Formula, Space group, System, Theory, Remark, Result, observed
PtSnU, "P-62m, no. 189", -, mBEEF, -, net spin moment 0.97 Bohr magnetons per atom, -
tetragonal silver indium disulfide, -, "(110) surface plane, outermost layer AgInS2, subsurface AgInS2", r2SCAN, -, mean in-plane tensile surface stress 0.4 N/m, -
Co3SnZr2, "P63/mmc, no. 194", -, r2SCAN+SOC, -, MAE/V -1.59 MJ/m³; MAE -0.32 meV per magnetic atom, -
C12H22N10O8, "P-1, no. 2", -, r2SCAN+rVV10 shifted to the HSE06 gap, -, photon energy at which the direct absorption coefficient reaches 1 μm⁻¹ 3.30 eV; calculated onset energy in excess of the band gap Eg 0.33 eV; photon energy at which the direct absorption coefficient reaches 10 μm⁻¹ 3.50 eV; α_dir(589 nm) 0.00 per μm; theoretical maximum power conversion efficiency of a 0.5 μm thick solar cell from direct absorption 2.0 %, -
americium diiodide, "P21/c, no. 14", -, r2SCAN+rVV10, -, effective mass of electrons 0.77 m0, -
CrFe5Ir2N2, "I4/mmm, no. 139", -, r2SCAN, doubtful: two programs disagree under PBEsol, net spin moment 1.27 Bohr magnetons per atom, -
ML TiS3 contacted by Pt (100), -, -, r2SCAN+rVV10, the sheet didn't stay whole, unrelaxed separation energy per unit area 2.11 J m⁻²; height of the monolayer above the substrate surface 2.17 Å; contact work function 5.82 eV; change in vacuum level upon adsorption of the 2D material -0.937 eV, -
ordered Sr0.5Ca0.5Al0.5Ga0.5, "F-43m, no. 216", -, LDA, -, wavenumber of the lowest-lying optical phonon at the Brillouin zone centre (negative if imaginary) 92.99 cm-1, -
FeLi4O12W3, "P2, no. 3", -, HSE06, -, magnitude of the largest Fe magnetic moment within atomic spheres 3.44 μ_B, -
ThSe, Pm-3m, -, r2SCAN, -, compression modulus 100 GPa, "bulk modulus 149 GPa (8-coordinate, high-pressure phase)"
Au2Ba2Cu, "C2/m, no. 12", -, r2SCAN, -, Fermi-level density of states 0.54 per eV per atom, -
wurtzite aluminium nitride, "P63mc, no. 186", Hf-vacancy pair (Hf_Al–v_N), HSE06, Hf_Al–v_N(+4) may not be converged; at or just beyond a band edge in HSE06, transition level ε(+3/+4) measured from the VBM -0.13 eV; transition level ε(+3/+4) measured down from the CBM 5.72 eV, -
K2Ni2TeO6, C2/m, -, r2SCAN+U shifted to the HSE06 gap, -, photon energy at which the direct absorption coefficient reaches 1 μm⁻¹ 5.01 eV; calculated onset energy in excess of the band gap Eg 0.83 eV; photon energy at which the direct absorption coefficient reaches 10 μm⁻¹ 5.28 eV; α_dir(589 nm) 0.00 per μm; theoretical maximum power conversion efficiency of a 0.5 μm thick solar cell from direct absorption 0.0 %, -
NaErF4, P3, -, r2SCAN, -, formation enthalpy -4.05 eV/atom, -
Ba4O10Zr3, "I4/mmm, no. 139", -, r2SCAN shifted to the HSE06 gap, -, n∞ 2.01; high-frequency dielectric constant ε∞ 4.03; index of refraction at 589 nm 2.05; optical birefringence (λ → ∞) 0.022; Δn(589 nm) 0.024; Abbe value 37, -
BaCa6O17P4, "R-3m, no. 166", "(01-12) surface plane, outermost layer 2 O, subsurface Ca, from the bulk band edges", r2SCAN, -, surface ionization energy 5.15 eV, -
CuMgP, "F-43m, no. 216", -, r2SCANh, -, calculated lowest direct band-gap energy E_dir 1.779 eV, -
Al9CaNi, "P63/mmc, no. 194", -, r2SCAN, -, CIE L* 87; a* coordinate in CIELAB color space 1; CIE b* -4; chroma in the CIE L*a*b* colour space 4, -
AgF5Ge, "C2/c, no. 15", -, r2SCAN, -, hole effective mass mh* at 19° from the (001) normal 32 m0; m* of holes at 19° from the a-axis 47 m0, -
ZrNi2Ga/AlN (0001), -, -, r2SCAN with HSE06 band edges, this method failed its lab check, n-type Schottky barrier 2.68 eV; p-type Schottky barrier 2.93 eV, -
Sc6Fe2Ag, Immm, -, r2SCAN, -, average volume per atom 20.4 A^3/atom, -
BaC2Fe2, "I4/mmm, no. 139", -, r2SCAN, -, EFG tensor eigenvalue Vzz for C 1.57 ×10²¹ V/m²; ηQ(C) 0.00, -
elemental sulfur, "I4/mmm, no. 139", -, optB88-vdW, -, average volume per atom 22.9 A^3/atom, S (Fddd): volume 25.78 Å³/atom (diffraction)
Sr4As2O, I4/mmm, "La on Sr's site, site 4c at 0 0.5 0", r2SCAN+rVV10 with HSE06 band edges, -, transition level ε(0/+1) measured down from the CBM 0.01 eV, -
10H-carborundum, "P3m1, no. 156", P = 16 GPa, PET-MAD-S 1.6 (machine-learned potential), -, average volume per atom 9.7 A^3/atom, SiC (P3m1) at ambient pressure: volume 10.34 Å³/atom (diffraction)
ordered Ca3BiAs0.5P0.5, "P21/c, no. 14", Bi-on-P antisite defect, HSE06, further charges may be stable, transition level ε(0/+2) measured from the VBM 0.08 eV; transition level ε(0/+2) measured down from the CBM 1.29 eV, -
CuAu-ordered Ga0.5Al0.5As, -, -, r2SCAN, -, calculated density 4.48 g cm⁻³; formation energy with respect to competing phases 4 meV/atom; atomization energy per atom 3.58 eV/atom, -
CdNa2Se4Sn, "I-4, no. 82", -, MACE-MPA-0 (machine-learned potential), doubtful: it relaxed to a cell whose proportions differ from the given one's by over 8%, average volume per atom 31.6 A^3/atom, -
H6Na2O6Ti, "R-3, no. 148", -, r2SCAN+rVV10, -, EFG tensor eigenvalue Vzz for Na 0.56 ×10²¹ V/m²; ηQ(Na) 0.00; magnitude of CQ(Na) 1.40 MHz; highest pure quadrupole resonance frequency of sodium 0.699 MHz; EFG tensor eigenvalue Vzz for Ti 0.22 ×10²¹ V/m²; ηQ(Ti) 0.00, -
Zr6MnBi2, P-62m, -, r2SCAN, -, formation enthalpy -0.34 eV/atom, -
ordered Mg0.5Hg0.5GeAs1.5P0.5, "P1, no. 1", -, PBEsol, -, θD^el 262.3 K, -
AgCl8Cu2Pu, "P-1, no. 2", -, r2SCAN+rVV10, -, net spin moment 0.25 Bohr magnetons per atom, -